Calculated properties

Compound  Symmetry  System  Theory  Remark  Bulk modulus B [GPa]  experimental value
CaLiSn  I4/mmm  -  HSE06  -  34  -
Sc₉MgHf₂  P4/mmm, No. 123  -  r2SCAN  -  60  -
Ag₃PdF₆  P2₁/c, No. 14  -  r2SCAN  -  64  -
CdScSbS  R3m  on the lattice of CdInSbS  MACE-MPA-0 (machine-learned potential)  -  31  -
AlYAg2  Fm-3m  -  r2SCAN  -  92  -
SnZrVS6  P3m1  -  PET-OMat-S+D3(BJ) (machine-learned potential)  -  40  -
La4PdIn  F-43m  -  r2SCAN  -  46  -
Sc6FeCu5  Immm  -  r2SCAN  -  93  -
CsAu₃In₄  P4/mmm, No. 123  -  r2SCAN  -  38  -
MgHgS₂  R3m, No. 160  -  PET-OMAD-S+D3(BJ) (machine-learned potential)  -  61  -
Cs₂Ge₂S₅  C2/c, No. 15  -  r²SCAN+rVV10  -  16  -
V₃Fe₄  R3̄, No. 148  -  r2SCAN  -  128  -
CdTl₂SnPo₄  I4̄2m, No. 121  -  r²SCAN+rVV10  -  26  -
Y2RhPtIn4  Amm2  -  r2SCAN  -  98  -
Bi₂O₃  C2/c, No. 15  -  r2SCAN  -  61  Bi2O3 (alpha, monoclinic, P21/c): bulk modulus = 85.4 GPa (powder, 300 K, high-pressure synchrotron XRD)
α-SnS  Pnma  -  r2SCAN  -  25  bulk modulus = 36.6 GPa (synchrotron powder XRD under pressure)
AlSiP  R3m, No. 160  -  r2SCAN  -  91  -
CoZr₄S₈  C2/m, No. 12  -  r2SCAN  -  60  -
AlGa₃Te₁₀  P1, No. 1  -  rVV10  doubtful: it relaxed to a cell whose proportions differ from the given one's by over 8%  22  -
Th2As2Se  P-3m1  -  r2SCAN  -  79  -
MgMoPt6  P4/mmm  -  EAM (force field)  -  202  -
Sr₃Rh₄Al₁₂  P6₃/mmc, No. 194  -  r2SCAN  -  107  -
La₅NiAu₂  Pbam, No. 55  -  r²SCAN+rVV10  -  52  -
IrIn₄  Im3̄m, No. 229  same cell size and shape as FeIn₄  r2SCAN  -  125  -
Y2CuAu3Ga4  P-4m2  -  r2SCAN  -  110  -
CaAlF6  Fm-3m  -  PET-MAD-S 1.6 (machine-learned potential)  -  65  -
NbGa₂  Pnma, No. 62  -  r2SCAN  -  143  -
Cu₂ZnO₄  I4₁/amd, No. 141  -  r²SCAN+U  -  99  -
BeZnS₂  P4̄m2, No. 115  -  SG4  -  88  -
MnGa₂I₈  C2/m, No. 12  -  r²SCAN+U+rVV10  -  10  -
Y₂ZnBi₄  P4̄m2, No. 115  -  r²SCAN+rVV10  -  61  -
CoPd₆Cu  Fm3̄m, No. 225  -  r2SCAN  -  175  -